Calculated properties

crystal & space group & case & functional & remark & magnetic-ion character at the poorer band edge in DMFT, set to 0 if gapless or if a wide band determines the gap [%] & electronic heat capacity coefficient by DMFT [mJ/(mol K²)] & lab value \\
\hline
Hf3V2C2 & I4/mmm, No. 139 & double counting: fixed, bands: pbesol, kelvin: 600 & PBEsol+DMFT at 600 K with a fixed double counting & - & 0.00 & 31.5 & - \\
Co3NiCu6 & R3m, No. 160 & double counting: fixed, bands: pbesol, kelvin: 600 & PBEsol+DMFT at 600 K with a fixed double counting & - & 0.00 & 97 & - \\
V11Mn8Al5 & Cmmm, No. 65 & double counting: fixed, bands: r2scan, kelvin: 600 & r²SCAN+DMFT at 600 K with a fixed double counting & - & 0.00 & 216 & - \\
TiNb3Se6 & P6322 & double counting: fixed, bands: pbesol, kelvin: 600 & PBEsol+DMFT at 600 K with a fixed double counting & - & 0.00 & 100 & - \\
Li5IrZn2 & R-3m, No. 166 & double counting: fixed, bands: pbesol, kelvin: 600 & PBEsol+DMFT at 600 K with a fixed double counting & - & 0.00 & 7.60 & - \\
SmCoSi & P4/nmm & double counting: fixed, bands: r2scan, kelvin: 600 & r²SCAN+DMFT at 600 K with a fixed double counting & 4f levels left out & 0.00 & 8.7 & - \\
ScZr3Cr8Al6C6 & Cm, No. 8 & double counting: fixed, bands: pbesol, kelvin: 600 & PBEsol+DMFT at 600 K with a fixed double counting & - & 0.00 & 70 & - \\
Ti5Mn4Al & P4/m & double counting: fixed, bands: pbesol, kelvin: 600 & PBEsol+DMFT at 600 K with a fixed double counting & - & 0.00 & 40 & - \\
Ti4Mn2N & Fd-3m, No. 227 & double counting: fixed, bands: pbesol, kelvin: 600 & PBEsol+DMFT at 600 K with a fixed double counting & - & 0.00 & 26.6 & - \\
Ti2Ni & Fd-3m & - & r²SCAN+DMFT at 600 K with a fixed double counting & - & 0.00 & 11.49 & - \\
V8Ga & I4/mmm & - & PBEsol+DMFT at 600 K with a fixed double counting & - & 0.00 & 37.53 & - \\
TlNi2S2 & I4/mmm & double counting: fixed, bands: r2scan, kelvin: 600 & r²SCAN+DMFT at 600 K with a fixed double counting & - & 0.00 & 12.75 & TlNi2S2 (I4/mmm): Sommerfeld coefficient 30.55 mJ/(mol K²) (below 6 K, from the heat capacity, on a single crystal) \\
V6NiSn & Pm-3, No. 200 & double counting: fixed, bands: r2scan, kelvin: 600 & r²SCAN+DMFT at 600 K with a fixed double counting & - & 0.00 & 48 & - \\
Ti4SiC2 & Cmcm, No. 63 & - & r²SCAN+DMFT at 600 K with a fixed double counting & - & 0.00 & 7.28 & - \\
Ti3Nb13 & Amm2 & - & r²SCAN+DMFT at 600 K with a fixed double counting & - & 0.00 & 58.6 & - \\
V3GeC2 & P63/mmc & - & PBEsol+DMFT at 600 K with a fixed double counting & - & 0.00 & 14.76 & - \\